palladium telluride Pd20Te7 (R-3) / r2SCAN / volume 17.2 Å³ per atom
intermetallic Sc5Ir6Ga (Immm) / r2SCAN / volume 16.0 Å³ per atom
YbSe4Br6 (P-1) / r²SCAN+rVV10 / volume 29.5 Å³ per atom
In2AlGaN3P (Cm) / PET-MAD-S 1.6 (machine-learned potential) / volume 15.2 Å³ per atom
beta-lead dioxide, +1.2% biaxial strain in the (100) plane / PBEsol / volume 14.3 Å³ per atom; vs lab value: unstrained PbO2 (P42/mnm): volume = 13.88 Å³/atom (diffraction)
C16H13ClN2O3 (Cc) / r²SCAN+rVV10 / volume 9.7 Å³ per atom
rubidium nickel ruthenium chloride RbNiRuCl6 (P312) / r²SCAN+U+rVV10 / volume 26.8 Å³ per atom
beta-silicon carbide, -1% biaxial strain in the (111) plane / MEAM (force field) / volume 10.2 Å³ per atom; vs lab value: unstrained SiC (F-43m): volume = 10.35 Å³/atom (diffraction)
BaCd2Sb2 (Fmmm) / PBEsol / volume 29.6 Å³ per atom
Ta5CN4 (Amm2) / r2SCAN / volume 10.9 Å³ per atom
Mg3Hg3Se5Te (C2/m) / r2SCAN / volume 23.3 Å³ per atom
Cr3MnGa2 (P4mm) / rSCAN / volume 12.0 Å³ per atom
scheelite-type barium molybdate / r2SCAN / volume 16.8 Å³ per atom; vs lab value: volume = 16.67 Å³/atom (298 K, diffraction)
Fe7Pt2Co5 (P4/mmm), at 6 GPa / PBEsol / volume 11.4 Å³ per atom
zinc hafnium oxide ZnHfO3 (R3c) / PBEsol / volume 11.4 Å³ per atom
Cu5Al7 (Amm2) / HSE06 / volume 14.1 Å³ per atom
calcium tin oxide Ca3Sn2O7 (Cmc21) / HSE06 / volume 13.0 Å³ per atom
indium molybdenum oxide In2MoO5 (Immm) / r²SCAN+U / volume 14.4 Å³ per atom
barium magnesium hydride BaMg2H6 (P4/mmm) / HSE06 / volume 13.8 Å³ per atom
gold antimonide Au3Sb2 (Ibam) / r2SCAN / volume 22.6 Å³ per atom
c-boron phosphide / AM05 / volume 11.6 Å³ per atom; vs lab value: volume = 11.77 Å³/atom (diffraction)
CuAgGeS2Te (Cm), +1.5% biaxial strain in the (010) plane / r2SCAN / volume 23.4 Å³ per atom
strontium calcium tin silicide Sr6Ca6SnSi5 (P-6) / PET-MAD-S 1.6+D3(BJ) (machine-learned potential) / volume 30.4 Å³ per atom
C11H21N2O5P (P21) / r²SCAN+rVV10 / volume 8.4 Å³ per atom
Mg2Zn3Te5 (I-4m2), -0.75% uniaxial strain along [110] / r²SCAN+D4 / volume 30.2 Å³ per atom
Pt2GeO6 (C2/m) / rVV10 / volume 12.0 Å³ per atom
InAl3PAs3 (Pmm2) / SCAN / volume 23.4 Å³ per atom
LaRh0.5Lu0.5O3 (Pnma), substitutionally disordered alloy / r2SCAN / volume 13.5 Å³ per atom
SbSiTe4 (C2/m) / r²SCAN+rVV10 / volume 33.1 Å³ per atom
CoPb (C2/m) / r²SCAN+rVV10 / volume 17.6 Å³ per atom
Ga4SiO8 (C2/m) / r2SCAN / volume 10.4 Å³ per atom
barium hafnium vanadium oxide BaHf3V8O24 (P-1) / HSE06 / volume 14.6 Å³ per atom